{"formula": "Co₂N", "sg": "No. 58", "case": "dilute zirconium incorporated on the cobalt sublattice (ZrCo)", "xc": "DFT-r2SCAN", "solution energy referenced to the solute chemical potential at saturation [eV]": 2.25, "solute misfit volume [Å³ per solute atom]": 12.0}
{"formula": "PdRh3Ni4As2P2", "sg": "Amm2", "xc": "DFT-PBEsol", "atomic volume [Å³ per atom]": 12}
{"formula": "In2Al6As7Sb", "sg": "P3m1", "xc": "DFT-r2SCAN", "atomic volume [Å³ per atom]": 25}
{"formula": "film of LaFeO₃ (100) (Pnma) on BaTiO₃ (112̄0) (R3m)", "xc": "r2SCAN+rVV10", "work of separation [J m-2]": 2.74, "smallest cross-interface atomic separation [Å]": 2.00, "interfacial dipole [eV]": 0.259}
{"formula": "Sc₃Ru₃BP₂", "sg": "No. 189", "xc": "DFT-r2SCAN", "mean Sc Bader volume [Å3]": 9.4, "mean Ru Bader volume [Å3]": 17.4, "mean B Bader volume [Å3]": 9.1, "mean P Bader volume [Å3]": 18.7}
{"formula": "LuVₓCo₁₋ₓO₃ (x = 0.25)", "sg": "No. 62", "case": "statistically disordered mixed crystal", "xc": "DFT-HSE06", "computed band gap [eV]": 1.6}
{"formula": "PbAc₂I₂", "sg": "No. 166", "xc": "r2SCAN+rVV10 shifted to the HSE06 gap", "computed absorption onset energy minus bandgap [eV]": 0.15, "direct optical absorption onset E_onset at 10 μm⁻¹ [eV]": 0.91, "direct absorption coefficient at 589 nm [per μm]": 21, "theoretical maximum power conversion efficiency of a 0.5 μm thick solar cell from direct absorption [%]": 21.3}
{"formula": "Gd2Ni2In", "sg": "Cmmm", "case": "(110) surface, ending in half a plane of In over Ni", "xc": "DFT-r2SCAN", "local moment on the gadolinium atoms nearest the surface [μB]": 7.08}
{"formula": "C₃₂H₃₀Mn₂N₂O₁₀", "sg": "No. 2", "xc": "r2SCAN+rVV10", "electron effective mass at 2° from the b axis [m₀]": 40}
{"formula": "Sc₂GeSe", "sg": "No. 141", "case": "temperature: 300", "xc": "Boltzmann equation in r2SCAN+rVV10", "average phonon linewidth-to-frequency ratio at 300 K from the Boltzmann transport equation with r2SCAN [%]": 0.50, "fraction of the phonon thermal conductivity carried by interband tunneling at 300 K (r2SCAN BTE) [%]": 2.00}
{"formula": "La₂Ag₃Ga", "sg": "No. 25", "xc": "DFT-r2SCAN", "electronic density of states at the Fermi level N(EF) [per eV per atom]": 0.65}
{"formula": "Na₃Bi₃USe₈", "sg": "No. 166", "xc": "r2SCAN+rVV10", "net spin moment [μB per atom]": 0.0}
{"formula": "wurtz-stannite Li₂CdSiS₄", "xc": "DFT-HSE06", "computed smallest direct gap [eV]": 3.89, "computed Eg^SOC [eV]": 3.87, "expt.": "band gap 3.76 eV"}
{"formula": "SrLa₂SnO₆", "sg": "No. 148", "xc": "DFT-PBEsol", "lowest optical phonon frequency at Γ (imaginary shown as negative) [cm-1]": 114.1, "average high-frequency dielectric constant": 4.367, "static refractive index n(0) averaged over directions": 2.090, "signed birefringence (nε − nω)": -0.077}
{"formula": "Y3Rh2Ga4", "sg": "C2/m", "xc": "DFT-r2SCAN", "spectral width of the hyperbolic regime [eV]": 0.00, "average imaginary part of the interband relative permittivity (800–2500 nm)": 39}
{"formula": "SnF₄", "sg": "No. 141", "case": "(112) facet, F termination above F and Sn", "xc": "DFT-r2SCAN", "outward shift δz of outer F atoms with respect to mid-slab [Å]": -0.04}
{"formula": "C7H12O4", "sg": "P-1", "xc": "r2SCAN+rVV10", "effective mass of holes at an angle of 17° to [110] [m₀]": 12, "effective mass of holes at an angle of 18° to [11̄0] [m₀]": 32}
{"formula": "Cs₂CrPu₃O₁₂", "sg": "No. 166", "xc": "DFT-r2SCAN", "basal-plane hole effective mass [m₀]": 6.2, "effective hole mass along the crystallographic c axis [m₀]": 2.0}
{"formula": "PdSi₂", "sg": "No. 58", "xc": "DFT-r2SCAN", "remark": "without LO-TO splitting", "highest phonon wavenumber at q = 0 (without LO–TO splitting) [cm-1]": 439}
{"formula": "CuPdP₂O₇", "sg": "No. 15", "case": "neutral palladium monovacancy (VPd), Pd-rich", "xc": "DFT-r2SCAN", "unrelaxed E_form [eV]": 4.01}
{"formula": "MgTe", "sg": "F-43m", "case": "+1.2% uniaxial strain along [110]", "xc": "MACE-MPA-0 (machine-learned potential)", "ΔE vs. the undeformed cell [meV per atom]": 0.483, "uniaxial stress σ (positive in tension) [GPa]": 0.372}
{"formula": "PbMnF4", "sg": "C2/c", "xc": "r2SCAN+U", "mean Bader charge on lead atoms [e]": 1.60, "mean Bader charge on manganese atoms [e]": 1.66, "mean Bader charge on fluorine atoms [e]": -0.81}
{"formula": "HoAgPb", "sg": "No. 186", "xc": "DFT-r2SCAN", "electron–phonon coupling constant λ": 0.10, "share of the total EPC constant due to the three lowest-frequency phonon branches [%]": 30, "superconducting Tc without 4f moments [K]": 0.00, "Tc (anisotropic gap, no 4f moments) [K]": 0.00, "renormalized Sommerfeld coefficient γ0(1 + λep) [mJ/(K² mol of formula units)]": 0.96, "electronic density of states N(EF) for both spin directions [per eV per atom]": 0.12}
{"formula": "Ba₃Np₂O₇", "sg": "No. 139", "xc": "r2SCAN+U", "computed band gap [eV]": 2.3}